When Na4SbO5 (I4) is calculated with r2SCAN meta-GGA, the saturation magnetization is 0.091 T.

We ran r²SCAN+U on Ba<sub>2</sub>CrMoO<sub>6</sub> (I4/mmm, tetragonal) and found that its magnetic moment is 0.0 Bohr magnetons per atom.

We ran MN12-SX on germanane (GeH) (P-3m1, trigonal) (fixed SiH cell) and found that its computed band gap is 1.3 eV.

We ran r²SCAN+rVV10 on KNaNpSe3 (P21/m) and found that its nearest-neighbour Np–Se distance is 2.69 Å, its nearest-neighbour Na–Se distance is 2.94 Å and its nearest-neighbour K–Se distance is 3.17 Å.

We ran r2SCAN meta-GGA on La 3d in LaY<sub>3</sub>In<sub>4</sub> (Pmma, orthorhombic) (reference: fcc lanthanum, in space group 225) and found that its initial-state CLS is 0.01 eV.

We ran r2SCAN meta-GGA on ScPdIn (P-62m) and found that its 400–700 nm absorption cross section per volume of a sphere in water in the small-particle limit is 17 μm²/μm³ and its 700–1350 nm absorption cross section per volume of a sphere in water in the small-particle limit is 4.4 μm²/μm³.

When Na<sub>3</sub>DyY<sub>2</sub>S<sub>6</sub> (C2/m, monoclinic) is calculated with r²SCAN shifted to the HSE06 gap, the static refractive index n(0) is 2.20, the clamped-ion dielectric permittivity ε(∞) is 4.86, the real part of the complex refractive index at 589 nm is 2.31, the long-wavelength birefringence is 0.107, the birefringence value (Δn) at λ = 589 nm is 0.132 and the reciprocal dispersive power is 16.

When MgCoMn<sub>3</sub>O<sub>8</sub> (R-3m, rhombohedral) is calculated with r²SCAN+U, the m*<sub>DOS</sub> (electrons) is 2.8 m₀, the 300 K effective density of conduction-band states N<sub>C</sub> is 1.2e+20 per cm³, the energy difference from the first conduction band to the next with the same spin is 0.05 eV, the ΔE from CBM to opposite-spin CBM is 0.48 eV, the valence-band hole effective mass is 3.9 m₀ and the density of states effective mass of holes is 7.4 m₀.

When Sc3NiPt2 (P-3m1) is calculated with r2SCAN meta-GGA, the 400–700 nm absorption cross section per volume of a sphere in water in the small-particle limit is 27 μm²/μm³ and the 700–1350 nm absorption cross section per volume of a sphere in water in the small-particle limit is 6.6 μm²/μm³.

When SrPdIn<sub>5</sub> (P4/mmm, tetragonal) is calculated with r2SCAN meta-GGA, the Sr 4d PDOS at E<sub>F</sub> (states/eV/Sr atom) is 0.36, the Pd 4d PDOS at E<sub>F</sub> (states/eV/Pd atom) is 0.18, the In 5s PDOS at E<sub>F</sub> (states/eV/In atom) is 0.079 and the In 5p PDOS at E<sub>F</sub> (states/eV/In atom) is 0.32.

When Cd2Hg3ZnS6 (P3m1) is calculated with DFT (PBEsol), the single-crystal elastic constant C44 is 15.17 GPa, the Poisson's ratio ν<sub>H</sub> in the Hill approximation is 0.371, the aggregate compressional wave velocity V<sub>P</sub> is 3.714 km s⁻¹, the aggregate shear-wave velocity V<sub>S</sub> is 1.682 km s⁻¹ and the Θ<sub>D</sub> (elastic) is 195.2 K.

When Pr<sub>2</sub>O<sub>2</sub>Te (I4/mmm, tetragonal) (temp. 300 K) is calculated with r2SCAN meta-GGA, the force from third-order IFCs as % of that from second-order IFCs at classical thermal displacements is 15, the Γ<sub>4ph</sub> as a percentage of Γ<sub>total</sub> for heat-carrying phonons is 15 and the percentage of κ<sub>lat</sub> carried by phonon coherences is 1.

We ran r²SCAN shifted to the HSE06 gap on BaPuF5 (P4/mmm) and found that its ordinary refractive index at 589 nm is 1.62 and its RI at 589 nm (along c) is 1.58.

When a configurationally random alloy of Gd<sub>0.5</sub>La<sub>1.5</sub>Sn<sub>2</sub>O<sub>7</sub> (Fd-3m, cubic) is calculated with r2SCAN meta-GGA, the alloy formation energy relative to the end members is 0.9 meV atom⁻¹, the regular-solution coefficient of the mixing energy is 0.025 eV per shared site, the spin magnetisation per atom is 0.00 Bohr magnetons per atom, the crystal density is 6.97 g/cm³ and the departure of the cell volume from Vegard's law (positive if larger) is 0.0 %.

When Ba<sub>2</sub>AgMoO<sub>6</sub>(20-1) surface (C2/m, monoclinic) (terminated by half a plane of Ag over BaO<sub>2</sub>) is calculated with r2SCAN meta-GGA, the atom-projected moment m of the Ag atoms closest to the surface is 0.01 μB.

When ZnTe (P6422) (at 300 K) is calculated with r²SCAN+rVV10, the κ<sub>L</sub> along a is 4.1 W/(m·K), the lattice thermal conductivity along the b axis is 4.1 W/(m·K) and the lattice part of the thermal conductivity along c is 4.7 W/(m·K). When ZnTe (F-43m) is measured, the thermal conductivity is 18 W/(m K) (300 K). When ZnTe (cubic, F-43m) is measured, the thermal conductivity is 18 W/(m K) (300 K).

When LaYCo2Si2 (P4mm) is calculated with r2SCAN meta-GGA, the elastic stiffness constant C<sub>11</sub> is 168 GPa, the elastic stiffness constant C<sub>12</sub> is 25.1 GPa, the elastic stiffness constant C<sub>13</sub> is 52.5 GPa, the elastic stiffness constant C<sub>33</sub> is 71.7 GPa, the elastic stiffness constant C<sub>44</sub> is 37.6 GPa and the elastic stiffness constant C<sub>66</sub> is 87.0 GPa.

We ran r2SCAN meta-GGA on CaCu<sub>2</sub>Ga<sub>8</sub>(100) surface (I4/mmm, tetragonal) and found that its surface energy per unit area is 0.9 J/m².

We ran r²SCAN+rVV10 on Na<sub>3</sub>Sr<sub>3</sub>Sb<sub>2</sub>As (P-62m, hexagonal) and found that its volume per atom is 30 Å³/atom.

When Mg<sub>2</sub>Au<sub>5</sub>Ga (Pbam, orthorhombic) is calculated with r2SCAN meta-GGA, the electric field gradient V<sub>zz</sub> at Mg is 0.33 ×10²¹ V/m², the asymmetry parameter of the electric field gradient at Mg is 0.76, the Mg quadrupolar coupling magnitude is 1.60 MHz, the highest zero-field quadrupole resonance frequency of the Mg nuclei is 0.442 MHz, the electric field gradient V<sub>zz</sub> at Ga is -2.90 ×10²¹ V/m² and the asymmetry parameter of the electric field gradient at Ga is 0.89.

We ran SCAN+rVV10 on LaBrClI (P-1) (2 + 2 superlattice) (remark: doubtful) and found that its effective mass of electrons is 3.29 m₀.

We ran r²SCAN+rVV10 on the YSi(111) [Cmcm]/PbTe(100) [Fm-3m] interface (remark: this method failed a lab check: work of separation) and found that its ideal work of separation (W<sub>sep</sub>) is 1.07 J/m².

When neutral Va<sub>Ga</sub> in CaGa<sub>2</sub>P<sub>2</sub> (P6<sub>3</sub>/mmc, hexagonal) is calculated with r2SCAN meta-GGA, the vacancy-induced change in total magnetic moment is 0.00 μB.

We ran r²SCAN+rVV10 and r²SCAN on plumboselite (Pb<sub>3</sub>O<sub>2</sub>(SeO<sub>3</sub>)) (Cmc2<sub>1</sub>, orthorhombic) and found that its elastic stiffness constant C<sub>11</sub> is 93.9 GPa, its elastic stiffness constant C<sub>12</sub> is 32.4 GPa, its elastic stiffness constant C<sub>13</sub> is 21.4 GPa, its elastic stiffness constant C<sub>22</sub> is 46.2 GPa, its elastic stiffness constant C<sub>23</sub> is 19.7 GPa and its elastic stiffness constant C<sub>33</sub> is 86.5 GPa.

We ran r2SCAN meta-GGA on Sr2In3Ga4Al (P-4m2) and found that its Al quadrupolar coupling magnitude is 6.35 MHz and its highest zero-field quadrupole resonance frequency of the Al nuclei is 1.91 MHz.

When La2Sc2TeSe5 (Amm2) is calculated with r²SCAN+D4, the crystal density is 5.67 g/cm³ and the energy above the convex hull of competing phases is 34 meV atom⁻¹.

We ran r2SCAN meta-GGA on Ru<sub>2</sub>IrPt<sub>2</sub>Au<sub>2</sub> (Pnma, orthorhombic) and found that its ΔH<sub>f</sub> is 0.0 eV/atom.

When YZrGa (I4/mmm) is calculated with r2SCAN meta-GGA, the Y 4d electron count per atom (filled states) is 1.9, the DOS-weighted average of E − E<sub>F</sub> over occupied Y 4d states is -1.50 eV, the Zr 4d electron count per atom (filled states) is 3.1, the DOS-weighted average of E − E<sub>F</sub> over occupied Zr 4d states is -1.39 eV, the Ga 4s electron count per atom (filled states) is 1.2 and the DOS-weighted average of E − E<sub>F</sub> over occupied Ga 4s states is -6.31 eV.

When Mg<sub>2</sub>PSe (R3m, rhombohedral) is calculated with r2SCAN meta-GGA, the formation energy relative to the convex hull is 93 meV atom⁻¹, the cohesive energy is 3.34 eV/atom and the crystal density is 3.35 g/cm³.

We ran r2SCAN meta-GGA on Ag<sub>3</sub>MgF<sub>6</sub> (P2<sub>1</sub>/c, monoclinic) and found that its electric field gradient V<sub>zz</sub> at Mg is -1.07 ×10²¹ V/m², its asymmetry parameter of the electric field gradient at Mg is 0.04, its Mg quadrupolar coupling magnitude is 5.14 MHz and its highest zero-field quadrupole resonance frequency of the Mg nuclei is 1.54 MHz.

We ran HSE06 hybrid DFT on C<sub>12</sub>H<sub>6</sub>Br<sub>4</sub>O<sub>4</sub>S (C2/c, monoclinic) and found that its computed minimum vertical gap between the valence and conduction bands is 4.06 eV and its computed E<sub>g</sub> (with SOC) is 4.05 eV.

We ran mBEEF on AgCu<sub>3</sub>Al<sub>6</sub> (P3m1, trigonal) and found that its ΔH<sub>f</sub> is -0.2 eV/atom.